r²SCAN predicts that the (11-22) surface of Nb4As3N in P63/mmc has a work function of 4.15 eV.
r²SCAN gives the InPd2Y2(100) surface in P4/mbm (11.5 Å slab) a work function of 3.22 eV.
MS-B86bl predicts that a (110) film of Pd3Te (ca. 14 Å thick) has a work function of 4.37 eV.
r²SCAN gives the L21 Co2FeGa(110) surface (terminated by Co2FeGa over Co2FeGa) a work function of 4.69 eV.
r²SCAN gives the CoIrP(100) surface in F-43m (terminated by CoIr over P) a work function of 4.96 eV.
r²SCAN gives the HoOs2Si2(101) surface in I4/mmm (terminated by half a layer of Ho over Os) a work function of 3.91 eV.
HSE predicts that the NaO3(010) surface in Imm2 (8.1 Å slab) (remark: doubtful) has a work function of 5.73 eV.
r2SCAN+D3(BJ) gives the CN(010) surface in Pnnm (15.8 Å slab) (remark: doubtful) a work function of 4.34 eV.
r2SCAN+SOC gives neutral antisite Ta on the Hf sublattice in a sheet of Hf2Se6Ta (36-atom simulation cell) a work function of 5.11 eV.
r²SCAN predicts that the (100) surface of Al in Fm-3m (ending in Al over Al) has a work function of 4.33 eV. Measurements on the (100) surface of Al (Fm-3m) find a work function of 4.2 eV (single crystal, (100) face, photoelectric).
r²SCAN gives the AlMn3(0001) surface in P63/mmc a work function of 4.39 eV.
r²SCAN gives the CoHf2Mn(001) surface in P4/mmm (terminated by Mn over Hf) a work function of 3.54 eV.
r²SCAN predicts that the CaGeZn(10-11) surface in P-6m2 (terminated by half a layer of Zn over Ca and ZnGe) has a work function of 3.11 eV.
HSE predicts that the Nb3Sn2V4(11-20) surface in P-3m1 (4.5 Å slab) has a work function of 4.15 eV.
r²SCAN gives the (010) surface of Nb2TiVO8 in Cmmm (10.0 Å film) (remark: doubtful: the cells may differ in a second way, such as a distortion that only some of them made, so their differences needn't come from the stated change) a work function of 4.76 eV.
r²SCAN gives the GeLi(11-1) surface in P2/m a work function of 3.71 eV.